Calculations on Nb₂CuGa [#123] with r2SCAN yield a plasma frequency of 5.47 eV, an RMS Fermi velocity of 6.28 ×10⁵ m/s, a ρ_0λ product of 10.9 ×10⁻¹⁶ Ω m², a minimum plasma frequency of 3.58 eV, a maximum plasma frequency of 6.20 eV and a figure of merit ρλ along the optimal transport axis of 8.88 ×10⁻¹⁶ Ω m².

Calculations on HfNi₂Ru₄Zn [#38] (-0.75% biaxial strain parallel to (001)) with HSEsol yield a theoretical VBM–CBM gap of 0.00 eV.

With r2SCAN, we obtain for Bi₃SbS₆ [#6] a magnetic moment per atom of 0.00 Bohr magnetons per atom.

With r2SCAN+rVV10, we obtain for Sr₂AuAs [#225] a formation energy of -1.10 eV per atom.

With PET-OMat-S (machine-learned potential), we obtain for SnSiGe2 [P3m1] (+1.5% uniaxial strain along [1-100]) (remark: without LO-TO splitting) a highest optical phonon frequency at Γ of 370 cm^-1.

Calculations on C₈H₆N₄O₈ [#14] with r2SCAN+SOC yield a spin-orbit-induced spin splitting in the valence band of 0.00 meV, a valence-band spin-splitting strength α_v of 0.00 eV Å, a spin splitting of the conduction band of 0.00 meV and a conduction-band spin-splitting coefficient α of 0.00 eV Å.

Calculations on ErAuIn [#189] with r2SCAN (remark: metallic, and in good metals electrons carry most of the heat) yield a bulk modulus divided by modulus of rigidity of 2.30, a longitudinal sound velocity of 3.58 km/s, a transverse sound velocity of 1.88 km/s, a mean sound velocity v_m of 2.10 km/s, a Debye characteristic temperature of 223 K and a minimum lattice contribution to the thermal conductivity of 0.52 W/mK.

Calculations on C₁₄H₁₄N₁₂O₆Zn [#2] with r2SCAN+rVV10 yield a mean Bader basin volume V_Bader of Zn of 9.0 Å^3, a mean Bader basin volume V_Bader of C of 8.1 Å^3, a mean Bader basin volume V_Bader of O of 16.4 Å^3, a mean Bader basin volume V_Bader of N of 13.1 Å^3 and a mean Bader basin volume V_Bader of H of 4.5 Å^3.

With r2SCAN, we obtain for GaSiO₃ [#88] a formation energy of -2.39 eV per atom.

With HSE06+D3, we obtain for ordered MgBr₀.₅I₁.₅ [#6] (uniaxial [010] strain of -1.5%) a V/N of 33.2 Å3/atom.

With r2SCAN, we obtain for Ba₂Cu₅Al₅ [#38] an Im ε_inter at ħω = 3 eV of 13 and an Im ε_inter at ħω = 5 eV of 5.5.

With HSE06, we obtain for Ni₃Pd [#139] (remark: doubtful: the run may have ended in a false, metastable or unconverged electronic or spin state) a lowest ω_opt(Γ) (< 0 if imaginary) of 142.3 cm^-1.

With r2SCAN+SOC, we obtain for mobile holes (h⁺) in monoclinic silicon diphosphate [#14] (remark: The holes are so heavy that they may hop rather than move in bands, which the calculation assumes) a 600 K Seebeck coefficient when doped to 1e+18 carriers per cubic centimeter of 805 uV/K, a 600 K Seebeck coefficient when doped to 1e+19 carriers per cubic centimeter of 607 uV/K, a 600 K Seebeck coefficient when doped to 1e+20 carriers per cubic centimeter of 409 uV/K and a 600 K Seebeck coefficient when doped to 1e+21 carriers per cubic centimeter of 214 uV/K.

With r2SCAN, we obtain for Sn on Ga's site next to interstitial H in wurtzite GaN [P63mc] a transition level (0/2+) above E_v of 1.49 eV.

Calculations on Li₂NbO₃ [#12] with HSE06+SOC yield a thermoelectric power of the undoped crystal along its lowest-resistivity direction at 900 K of -168 uV/K, a Seebeck coeff. (intrinsic, 2nd most conductive direction, 900 K) of 656 uV/K and a thermopower S at 900 K (undoped, direction of third-highest electrical conductivity) of -656 uV/K.

Calculations on V₃AuN [#65] with r2SCAN yield a theoretical band gap in the presence of spin-orbit coupling of 0.00 eV.

Calculations on a defect pair of a P vacancy defect and Se substituting for P (Vac(P)–Se(P)) in InP (indium monophosphide) with HSE06 (remark: the host may rearrange around Se_P–v_P(0)) yield a pair binding energy (Fermi energy at the conduction band edge, > 0 is attractive) of 0.46 eV and a pair binding energy (neutral pair from neutral constituents, > 0 is attractive) of 0.87 eV.

With r2SCAN, we obtain for Mg2Ir2Si [Immm] a density of states at the Fermi level of 0.37 per eV per atom.

In experiments on RbAuI3 (C2/m), the band gap is 1.11 eV (distorted double perovskite, monoclinic, powder absorption spectroscopy). With HISS, we obtain for RbAuI₃ [#12] (structure from r2SCAN with the rVV10 vdW correction) a theoretical VBM–CBM gap of 1.01 eV.

Calculations on SrWN3 [P1] with G0W0 with the Bethe-Salpeter equation (from r2SCAN) yield a lowest direct excitonic transition energy from G₀W₀ and the Bethe–Salpeter equation of 1.96 eV and a binding energy of the lowest-lying singlet exciton with one-shot GW energies of 0.264 eV.

With r2SCAN, we obtain for Sc₃Ni₂Al₄ [#174] a plasma frequency of 3.16 eV, an RMS Fermi velocity of 4.55 ×10⁵ m/s, a ρ_0λ product of 23.7 ×10⁻¹⁶ Ω m², a minimum plasma frequency of 1.40 eV, a maximum plasma frequency of 5.09 eV and a figure of merit ρλ along the optimal transport axis of 9.57 ×10⁻¹⁶ Ω m².

Calculations on Sc₆MgSn [#123] with r2SCAN yield a magnetisation μ_0M of 0.26 T and a spin polarization at E_F of 39 %.

With HSE06, we obtain for PbCd₅Se₆ [#12] a theoretical minimum direct energy gap of 1.445 eV.

With HSE06, we obtain for Cs₂CeCo₂O₆ [#166] a theoretical VBM–CBM gap of 3.31 eV.